Computed values

With r2SCAN+U, we obtain for Ni5O6 in C2/m, monoclinic a √⟨u_a²⟩ of Ni at 298 K of 0.063 angstrom, a square root of the b-axis mean-square displacement of Ni at 298 K of 0.060 angstrom, a root mean square atomic displacement (Ni, ∥ c, 298 K) of 0.063 angstrom, a √⟨u_a²⟩ of O at 298 K of 0.072 angstrom, a square root of the b-axis mean-square displacement of O at 298 K of 0.068 angstrom and a root mean square atomic displacement (O, ∥ c, 298 K) of 0.072 angstrom.
Calculations on FePd6Au in P4/mmm, tetragonal with r²SCAN yield a Vzz at the Fe nucleus of -1.08 ×10²¹ V/m² and an asymmetry parameter η of the Fe EFG tensor of 0.00.
With r²SCAN, we obtain for LaAsS3 in Pna21, orthorhombic an elastic stiffness constant C11 of 79.9 GPa, an elastic stiffness constant C12 of 35.8 GPa, an elastic stiffness constant C13 of 36.9 GPa, an elastic stiffness constant C22 of 54.8 GPa, an elastic stiffness constant C23 of 34.5 GPa and an elastic stiffness constant C33 of 81.8 GPa.
With r²SCAN, we obtain for the vacancy-vacancy pair (VO–VO) in sinoite (disilicon dinitride oxide) a metastable (3+/2+) level relative to the valence band maximum of -0.54 eV, a metastable (2+/+) level relative to the valence band maximum of 0.83 eV and a metastable (+/0) level relative to the valence band maximum of 0.39 eV.
With r²SCAN, we obtain for Y6SbP3S2 in C2/m a Vzz at the Sb nucleus of 1.87 ×10²¹ V/m², an asymmetry parameter η of the Sb EFG tensor of 0.39, a magnitude of CQ(Sb) of 24.5 MHz, a highest-frequency Sb NQR line of 7.14 MHz, a Vzz at the S nucleus of -0.65 ×10²¹ V/m² and an asymmetry parameter η of the S EFG tensor of 0.41.
Calculations on Ru2Si in Fm-3m, cubic (at 4 GPa) with PBEsol yield a frequency of the lowest Γ-point optical mode (negative values denote imaginary frequencies) of 198.1 cm^-1.
With HISS, we obtain for a MgNi2Al(110) slab in Fm-3m, cubic (4.1 Å film) a work function of 3.80 eV.
Calculations on ZrIrGa4 in Cmcm, orthorhombic with r²SCAN yield an average QTAIM atomic volume of Zr of 15.6 Å³, an average QTAIM atomic volume of Ir of 21.8 Å³ and an average QTAIM atomic volume of Ga of 16.0 Å³.
Calculations on Pd8Si in I4/mmm with r²SCAN yield a worst-axis ρ0λ of 8.33 ×10⁻¹⁶ Ω m².
Calculations on L10 CoPt in P4/mmm (spins parallel) with PBEsol yield a magnetic moment per atom of 1.09 μB/atom. Experiment gives CoPt (P4/mmm) a net moment of 1.2 μB/atom.
With CHGNet 0.3.0+D3(BJ) (machine-learned potential), we obtain for Sb2S2Se in R-3m, rhombohedral (at 3 GPa) (remark: doubtful: it relaxed to a cell whose proportions differ from the given one's by over 8%) a frequency of the lowest Γ-point optical mode (negative values denote imaginary frequencies) of 46.99 cm^-1.
With r²SCAN, we obtain for FeNi5Zn4 in P4/mmm, tetragonal an unscreened Drude plasma energy of 5.52 eV, a minimum unscreened ħω_p over polarizations of 5.18 eV, a lowest-energy plasmon of 12.77 eV, a Q_LSP (−ε′/ε″) at 633 nm of 0.48, a total solar absorptance of an opaque surface of 36 % and a fraction of daylight transmitted by a 10-nm-thick film of 29 %.
Calculations on MgZnMn2O6 in R3, rhombohedral (at 600 K) with r2SCAN+U yield a third-order anharmonic force in classically sampled thermal configurations as a percent of the harmonic force of 19, a four-phonon share of heat-carrying phonon scattering in per cent of 14 and a coherences' conductivity κC as a percentage of total lattice thermal conductivity of 9.
With r2SCAN+rVV10, we obtain for zirconium diselenide (ZrSe2) in P-3m1, trigonal (temperature: 300) a lattice thermal conductivity along the c axis at room temperature (BTE, r2SCAN) of 2.23 W/mK.
Calculations on TaMoSi in P-62m, hexagonal with r2SCAN+SOC (remark: doubtful: it includes the strain energy of another functional's geometry) yield a heat of formation of -0.57 eV/atom.
With r2SCAN+rVV10 shifted to the HSE06 gap, we obtain for Ca3La2UP6 in C2/m, monoclinic a calculated E_onset − Eg of 0.13 eV, a direct absorption onset at α = 10 μm⁻¹ of 1.67 eV, a linear absorption coefficient (direct transitions, 589 nm) of 34 per μm and an ideal solar cell efficiency η (thickness L = 0.5 μm, direct absorption) of 28.9 %.